Simulation summary

AlCdSbS (No. 160), electron transport
functional: r2SCAN + SOC
remark: The undoped crystal's own electrons and holes change the coefficient by 10 μV/K or more up to 10¹⁸ per cm³ at 900 K, and the second set's often at heavier doping and lower temperature too. Those values hang on the gap, and on giving electrons and holes the same relaxation time. r2SCAN usually makes a gap too narrow. HSE06 gives these bands a gap of 0.83 eV
maximum PF/τ at room temperature: 1.7 ×10¹⁰ W/(m K² s)
maximum PF/τ at 600 K: 4.7 ×10¹⁰ W/(m K² s)
maximum PF/τ at 900 K: 8.5 ×10¹⁰ W/(m K² s)

SrMgRh2Ga2 (P-3m1)
functional: r2SCAN
Drude plasma frequency: 3.77 eV
√⟨v_F²⟩: 5.56 ×10⁵ m/s
resistivity–mean free path product (ρλ): 20.4 ×10⁻¹⁶ Ω m²
lowest plasma frequency ωp: 1.65 eV
largest intraband plasma frequency: 4.46 eV
resistivity scaling figure of merit ρλ for the best axis: 14.9 ×10⁻¹⁶ Ω m²

MoY6Sb2 (No. 189)
functional: r2SCAN+rVV10
(ρλ)_max (worst transport axis): 40.4 ×10⁻¹⁶ Ω m²
current spin polarization: -16 %

ZrHfC (No. 156)
functional: r2SCAN
absolute value of the nuclear quadrupole coupling constant of zirconium: 4.16 MHz
maximum zirconium nuclear quadrupole resonance (NQR) frequency: 1.25 MHz
C-site Vzz: 0.18 ×10²¹ V/m²
(Vxx − Vyy)/Vzz at the C site: 0.00

Cd3SbBr3 (No. 6)
functional: DD-PBE0
calculated energy gap: 1.75 eV

Cr5MgS8 (No. 119), 600 K
functional: r2SCAN
a-axis phonon thermal conductivity κph: 6.0 W/m-K
lattice thermal conductivity κl in the b direction: 6.0 W/m-K
κL,c: 4.8 W/m-K

Tl2InAlTe4 (C2)
functional: r2SCAN+rVV10
avg. Bader charge (Tl): 0.48 e
avg. Bader charge (In): 0.82 e
avg. Bader charge (Al): 1.97 e
avg. Bader charge (Te): -0.94 e

CrB on β-Ga2O3(-201)
functional: r2SCAN
interfacial energy γ: 1.84 J/m^2

IrNiMg (No. 74)
functional: r2SCAN
bulk elastic modulus: 176 GPa

ReMoS2Se2 (R3m)
functional: LDA
remark: doubtful: it includes the strain energy of another functional's geometry
ΔHf: -0.58 eV per atom

rock salt calcium monosulfide, S-site P
functional: r2SCAN with HSE06 band edges
PL FWHM (300 K, electron capture, initial charge 0): 0.41 eV

P2Te2O9 (No. 9)
functional: HSE06
calculated minimum vertical gap between the valence and conduction bands: 5.19 eV
calculated band gap in the presence of spin-orbit coupling: 5.03 eV
expt.: band gap 4.3 eV

ordered In1.5Al0.5O3 (No. 148), In-site Mg
functional: r2SCAN with HSE06 band edges
number of unpaired electrons in the +2 charge state: 1
number of unpaired electrons in the +1 charge state: 0.00
number of unpaired electrons in the 0 charge state: 1
number of unpaired electrons in the -1 charge state: 0.00

AgAuPtY (No. 119)
functional: PET-OMat-S (machine-learned potential)
remark: without LO-TO splitting
highest optical phonon frequency at Γ: 181 1/cm

face-centered cubic cobalt metal, (110) slab, Co termination above Co
functional: r2SCAN
shift of the outer Co atoms toward the vacuum, relative to the slab midplane: -0.16 angstrom

bilayer HfSe2
functional: r2SCAN+rVV10
interlayer normal stiffness: 57.9 GPa/nm
shear stiffness Ks: 17.0 GPa/nm
van der Waals gap (nucleus to nucleus): 3.109 angstrom

perovskite IrSrO3
functional: r2SCAN
avg. Bader charge (Sr): 1.63 e
avg. Bader charge (Ir): 1.73 e
avg. Bader charge (O): -1.12 e

AuCl3 (P21/c)
functional: r2SCAN
calculated energy gap: 1.48 eV

Co2MgNa3O6 (No. 5)
functional: r2SCAN+U shifted to the HSE06 gap
refractive index at 589 nm normal to the ab plane: 2.11
index of refraction at 20° to the b-axis for a wavelength of 589 nm: 2.40
n(589 nm) at 20° from the a axis: 2.42

MnPtTe4 (C2/m)
functional: r2SCAN+rVV10
per-atom electron population of the occupied Te(5p) states: 4.3
band center ε_5p − EF of occupied Te states: -3.34 eV

AlB3C3 (No. 62)
functional: r2SCAN
bulk elastic modulus: 57 GPa

Cd2Ag2KF7 (No. 44)
functional: r2SCAN shifted to the HSE06 gap
refractive index along the a axis at 589 nm: 1.59
index of refraction along b at a wavelength of 589 nm: 1.57
refractive index along the c axis at 589 nm: 1.61

CoAs2O6 (No. 162)
functional: r2SCAN+U+rVV10
largest atomic magnetic moment: 2.67 μ_B
saturation magnetisation μ_0M_s: 0.00 T
energy by which FM order is favored over the best competing order: -7 meV per magnetic atom
expt.: ordered moment 2.66 μB (for Co, low-temperature neutron powder diffraction)

Pm-3m BaMoO3(100) on I4/mmm Ba2SnO4(001)
functional: r2SCAN+rVV10 with HSE06 band edges
remark: this method failed a lab check: a barrier's change between two metals on one substrate
ΦBn: 0.75 eV
ΦBp: 3.67 eV